crystal  space group  system  functional  result  experiment
Mg₂AsBiO₆  R3  at the lattice parameters of Mg₂ScBiO₆  r2SCAN  computed minimum direct band gap 3.061 eV  -
Be₂Cd₃S₃Se₂  R3m  -  OFR2  computed minimum direct band gap 0.908 eV  -
ReO3-type ScF₃  -  -3% strain along the [110] axis, no transverse cell relaxation  GW (G0W0@LDA)  computed minimum direct band gap 11.83 eV  -
Mg3BN3  P63/mmc  +1.6% biaxial strain in the (10-10) plane, other dimensions held  AM05  computed minimum direct band gap 1.466 eV  -
Kr  Fm-3m  at p = 4 GPa  HSE06+D3  computed minimum direct band gap 9.022 eV; median ħω of optical transitions 14.25 eV  Kr (solid, Fm-3m) at ambient pressure: band gap = 11.7 eV (from Wannier series limit, n=2 and 3 lines, optical exciton series)
SrS₃  -  (100) film, about 13 Å thick, with tellurium in place of the outermost sulfur  PBEsol  computed minimum direct band gap 1.309 eV  -
LuScCu2O4  P-3m1  -  HISS+SOC  computed minimum direct band gap 4.503 eV  -
LaPtAsO₆  P312  at the lattice parameters of LaPtSbO₆  QSGW  computed minimum direct band gap 4.999 eV  -
Y₂In₂AlN₅  R-3m  -  HSE06  computed minimum direct band gap 2.614 eV  -
InGa₃Sb₄  P3m1  -  HSE06  computed minimum direct band gap 0.283 eV  Ga0.75In0.25Sb (alloy, F-43m): band gap = 0.5 eV (polycrystal, 300 K, electrical and optical)
AgCuHfSe₃  Cmcm  -  HSE03  computed minimum direct band gap 0.823 eV  -
RbAgSe  P4/nmm  at the lattice parameters of RbNaSe  CAM-B3LYP  computed minimum direct band gap 3.859 eV  -
SnI₂O₆F₂  P2₁  -  HISS  computed minimum direct band gap 5.874 eV  band gap = 4.08 eV
HOF  P2₁2₁2₁  at p = 1 GPa  r²SCAN+D4  computed minimum direct band gap 4.366 eV  -
AgCdPS₄  I-4  at the lattice parameters of NaCdPS₄  HSE06  computed minimum direct band gap 3.248 eV  -
RbZn₄P₃  R-3m  -  HSE06  computed minimum direct band gap 1.323 eV  -
Sr₂Au₂PAs  P-6m2  (11-20) surface, film thickness 8.8 Å  HSE06  computed minimum direct band gap 1.018 eV  -
TlIrS2  P63/mmc  -  HISS  computed minimum direct band gap 2.012 eV; modulus of rigidity (Hill average) 35.47 GPa; VRH-averaged elastic modulus E 93.32 GPa; second-order elastic constant C11 178.1 GPa; second-order elastic constant C12 66.61 GPa; second-order elastic constant C13 51.04 GPa  -
MgZrIrAl  F-43m  -  HSEsol  computed minimum direct band gap 1.978 eV  -
wurtsalt ZnZrN₂  -  at p = 10 GPa  WC  computed minimum direct band gap 2.646 eV  -
CsO₃Br  R3m  (11-20) surface, film thickness 16.1 Å  r2SCAN  computed minimum direct band gap 4.660 eV  -
CBrN  Pmmn  -  HSE06+D3  computed minimum direct band gap 6.519 eV  -
BiF3  P63/mmc  at 10 GPa  PBEsol  computed minimum direct band gap 5.491 eV  -
Sr₂SbSnP  P2₁/m  (010) surface, film thickness 13.2 Å  r²SCAN+SOC  computed minimum direct band gap 0.604 eV  -
Rb₂K₂Zn₂SnSi  Amm2  -  vdW-DF-cx  computed minimum direct band gap 0.625 eV  -
1T-HfS2  P-3m1  at 8 GPa  GW (G0W0@PBE)  computed minimum direct band gap 2.304 eV  -
CsNa2SbSe4  I-42m  -  HSE06  computed minimum direct band gap 2.732 eV; hole eff. mass (directional harmonic avg.) 1.653 m_e  -
Na₂PtO₃  C2/m  -  CAM-B3LYP  computed minimum direct band gap 6.585 eV  -
Si  P2₁/m  -  r²SCAN0  computed minimum direct band gap 1.593 eV  Si (Fd-3m): smallest direct gap = 3.48 eV
Hf₂S₃Se  Pm  -  DD-PBE0  computed minimum direct band gap 1.697 eV  -
Mg2SnCdSe4  C2/m  on the lattice of Mg2SnZnSe4  HSE06  computed minimum direct band gap 2.200 eV  -
C₂H₆Hg  P2₁/c  [001]–[010] shear strain: +1.12%  r²SCAN+D3(BJ)-ATM  computed minimum direct band gap 4.505 eV  -